Calculated properties

Compound & Symmetry & Case & Theory & Result & experimental value \\
\hline
BiSbTeSe2 & R3m, no. 160 & - & hybrid DFT (HSE06) & computed VBM–CBM gap 0.73 eV & BiSbTeSe2 (alloy, R-3m): band gap 0.16 eV (300 K, onset of infrared transmittance) \\
Sc7Ti4N12 & P-1 & (21-2) surface & DFT (PBEsol) & electron work function 3.25 eV & - \\